Computed values

Crystal, Symmetry, measured, Method, Mean atomic volume [Å^3/atom]
δ-MoN, #186, volume = 10.01 Å³/atom (diffraction), DFT-r2SCAN, 10
Sb₂TeS₂, #160, -, r2SCAN+rVV10, 27
UHSI, #160, -, r2SCAN+rVV10, 23
BaLuB₂O₆, #148, -, DFT-r2SCAN, 14
Sn₂SiTe₆, #14, -, r2SCAN+rVV10, 34
Ta₂NbV₃Mn₆, #65, -, DFT-r2SCAN, 13
In₄GaP₃As₂, #44, -, DFT-PBEsol, 25
Ni4Pd2Pt, Cmmm, -, DFT-r2SCAN, 13
Pt₃Te₅Se, #146, -, HSE06+D3(BJ), 22
Ca2S, R-3m, -, r2SCAN+rVV10, 30
Y₁₂Zn₆Sn, #204, -, DFT-r2SCAN, 27
La₃PdZn₂, #123, -, DFT-r2SCAN, 26